DFT results

1. zinc-blende ZnS (F-43m), +1.6% uniaxial strain along [001]: GW (G0W0@PBE) calculated Eg (direct) 3.077 eV [expt.: unstrained ZnS (β, F-43m): band gap = 3.6 eV (0 K)]
2. wurtzite boron nitride, under 4 GPa pressure: DFT (PBE) calculated Eg (direct) 8.352 eV [expt.: BN (hexagonal (layered), P63/mmc): smallest direct gap = 6.42 eV (film, 300 K, photocurrent excitation spectroscopy)]
3. M'-yttrium orthotantalate (P2/c): HSEsol calculated Eg (direct) 5.953 eV [expt.: YTaO4 (C2/c): band gap = 5.0 eV (transmittance)]
4. tin monocarbide (P6_3mc), initialized in the P63mc phase: HSE03 calculated Eg (direct) 1.453 eV